DFT results

r²SCAN run on cobalt nickel germanide CoNiGe [#194] finished: B_0 = 181 GPa
MS-B86bl run on Al-Pt compound Al3Pt [#221] finished: average DOS within approximately ±0.2 eV of the Fermi level = 0.435 states/eV per atom, average Fermi velocity = 6.802 10⁵ m/s
r²SCAN run on lithium calcium ruthenium oxide LiCa3RuO6 [#167] finished: root-mean-square displacement of oxygen along the c axis at 298 K = 0.088 angstrom, rms thermal displacement of O atoms normal to the c axis at 298 K = 0.091 angstrom
r²SCAN run on Hf-Cu-In compound Hf2CuIn [#123] finished: ħω_p (intraband, unscreened) = 3.68 eV, minimum Drude plasma frequency over polarization directions = 3.28 eV, lowest plasmon energy ħω_pl = 14.36 eV, Q_LSP (−ε′/ε″) at 633 nm = 0.24, solar absorptivity of the opaque material = 42 %, daylight transmission at 10 nm thickness = 31 %
r²SCAN run on InBO2 [#76] finished: C11 = 24.8 GPa, C12 = 11.4 GPa, C13 = 21.6 GPa, C33 = 90.6 GPa, C44 = 21.0 GPa, C66 = 13.4 GPa
r²SCAN+rVV10 run on P-6m2 LiPd(10-10) on F-43m BeTe(110) (remark: this method failed a lab check: work of separation) finished: work per unit area to separate the interface into two free surfaces = 1.64 J/m2
r²SCAN run on La-Co-In compound La3Co2In4 [#174] finished: mean atomic volume = 24.7 Å³ per atom
r²SCAN run on La-Hf-Pd compound LaHfPd2 [#123] finished: ε_2 at 3 eV excluding the intraband (Drude) term = 9.9, ε_2 at 5 eV excluding the intraband (Drude) term = 12
r²SCAN+rVV10 with HSE06 band edges run on ordered In0.2Al0.8Sb [#44], missing In atom (remark: further charges may be stable) finished: (3−/2−) defect level above the top of the valence band = 0.96 eV, (3−/2−) defect level below the bottom of the conduction band = 0.65 eV
r²SCAN run on Sc-Rh-Pt-Sn compound ScRhPtSn [#119] finished: C11 = 222 GPa, C12 = 137 GPa, C13 = 139 GPa, C33 = 248 GPa, C44 = 70.1 GPa, C66 = 114 GPa
r²SCAN run on Hf2TiNb3O9N3(10-1) surface [#4] finished: surface energy = 1.43 J/m2
r²SCAN run on strontium nickel rhodium phosphide SrNiRhP2 [#119] (remark: metallic, and in good metals electrons carry most of the heat) finished: B/G ratio = 2.69, v_l = 4.61 km s⁻¹, transverse wave speed c_T = 2.30 km s⁻¹, v_m = 2.58 km s⁻¹, characteristic Debye temperature Θ = 294 K, minimum lattice thermal conductivity = 0.75 W/mK
MACE-MPA-0 (machine-learned potential) run on rock-salt silver bromide [#225], Cl incorporated on the Br sublattice, 1 out of 16 finished: substitution energy E_sub = -0.14 eV
r²SCAN run on TaNiBe [P4/nmm], (111) surface finished: surface energy = 2.46 J/m2
r²SCAN run on Sc4SbSeBr4 [P2/c] finished: lowest principal plasma energy = 0.31 eV, intermediate principal plasma energy normalized to the largest = 1, flat-surface solar absorptance = 63 %, daylight transmittance at a film thickness of 200 nm = 8 %, Q_LSP (−ε′/ε″) at 555 nm = 0.00, reflectivity R(λ = 555 nm) = 10 %
r²SCAN+rVV10 run on Ba-Ir compound BaIr [#166] finished: E_f = -0.25 eV atom⁻¹
r²SCAN+SOC run on Ba2NBr [#166] (remark: The undoped crystal's own electrons and holes change the coefficient by 10 μV/K or more up to 10¹⁸ per cm³ at 900 K, and the second set's often at heavier doping and lower temperature too. Those values hang on the gap, and on giving electrons and holes the same relaxation time. r2SCAN usually makes a gap too narrow. HSE06 gives these bands a gap of 1.90 eV) finished: intrinsic carrier concentration at 900 K = 2e+17 cm⁻³
r²SCAN+rVV10 run on C18H15N5O [#2] finished: energy above the convex hull = 200 meV per atom, cohesion energy = 5.20 eV atom⁻¹, mass density = 1.43 g/cm3
HSE06 run on h-BN [P63/mmc], B on N's site next to C on N's site (remark: B_N–C_N(-3) may not be converged) finished: association energy for Fermi energy at the conduction band edge (> 0 is attractive) = -1.83 eV
r²SCAN+SOC run on zinc titanium oxide Zn3Ti2O7 [#36] finished: energy separation of the spin-split valence bands = 7 meV, spin-orbit-induced spin splitting in the conduction band = 0.00 meV
r²SCAN run on Ca-Pt-Zn compound Ca2Pt4Zn5 [#69] finished: calculated band gap including spin-orbit coupling = 0.00 eV
mBEEF run on BaPdSnSi2 [I4mm], on the lattice of BaPdGeSi2 finished: average DOS within approximately ±0.2 eV of the Fermi level = 0.311 states/eV per atom
HSE06 run on silver gallium aluminum telluride Ag2GaAlTe4 [#82], missing Ag atom, 2c (0, 0.5, 0.25) finished: (−/0) defect level above the top of the valence band = 0.05 eV, (−/0) defect level below the bottom of the conduction band = 1.59 eV
r²SCAN-L run on strontium palladium antimonide SrPdSb [#187], +2% [1-100] uniaxial strain finished: average DOS within approximately ±0.2 eV of the Fermi level = 0.540 states/eV per atom, average Fermi velocity = 5.644 10⁵ m/s, total energy per atom referenced to zero strain = 3.043 meV per atom, uniaxial stress (+ tensile, − compressive) = 1.651 GPa
r²SCAN run on calcium cadmium copper arsenide Ca3Cd2Cu2As4 [#164] finished: average electron effective mass = 0.75 m_0
r²SCAN run on Ba-Rh-Zn compound Ba2RhZn3 [#69] finished: DOS(E_F) = 0.73 per eV per atom
r²SCAN run on Li-Fe-Ni compound LiFe3Ni12 [#123] finished: first-step mass gain due to S uptake = 1.8 %
r²SCAN+rVV10 run on C3H16As2N2O8 [C2/c] finished: mean atomic volume = 8.3 Å³ per atom; vs measured: volume = 8.55 Å³/atom (293 K, diffraction)
r²SCAN run on Ca-Ga-Sn compound Ca2Ga3Sn [#8] finished: C44 = 33.2 GPa, C55 = 24.7 GPa, C66 = 30.9 GPa, C15 = -1.4 GPa, C25 = 8.1 GPa, C35 = -5.3 GPa
r²SCAN+rVV10 run on TiAsTe4 [#12] finished: ħω_p (intraband, unscreened) = 3.20 eV, minimum Drude plasma frequency over polarization directions = 2.43 eV, lowest plasmon energy ħω_pl = 17.76 eV, solar absorptivity of the opaque material = 47 %, daylight transmission at 10 nm thickness = 27 %, width of the hyperbolic frequency range = 0.00 eV
PET-OMat (a learned potential that was trained on PBE), at its own relaxed structure and not DFT's run on CsCl-type YAg finished: mean atomic volume = 24.2 Å³ per atom; vs measured: volume = 23.70 Å³/atom (diffraction)
r²SCAN+rVV10 run on cesium calcium cadmium bromide Cs3CaCd2Br9 [#164] finished: conduction-band density-of-states effective mass = 0.29 m_0, CB effective density of states at 300 K = 3.9e+18 cm⁻³, splitting between the lowest and second-lowest conduction bands = 2.69 eV, hole effective mass m_p* = 1.9 m_0, density of states effective mass of holes = 6.9 m_0, effective valence band density of states (300 K) = 4.5e+20 cm⁻³